Task: estimate the r2SCAN result for F$_2$O$_3$Sr$_2$Ti [#129].
Answer: lattice parameter along the a axis 3.778 angstrom, cell parameter along the c axis 15.69 angstrom, crystal density 4.583 g/cc and ⟨d$_{NN}$⟩ 2.154 angstrom
In the lab, it shows a = 3.805, c = 15.566 Å (295 K, powder XRD).

Q: What does PBEsol give for Br$_6$Rb$_2$Zr [#87]?
A: The lattice parameter along the a axis is 7.460 angstrom, the cell parameter along the c axis is 10.80 angstrom, the crystal density is 4.098 g/cc and the ⟨d$_{NN}$⟩ is 2.827 angstrom.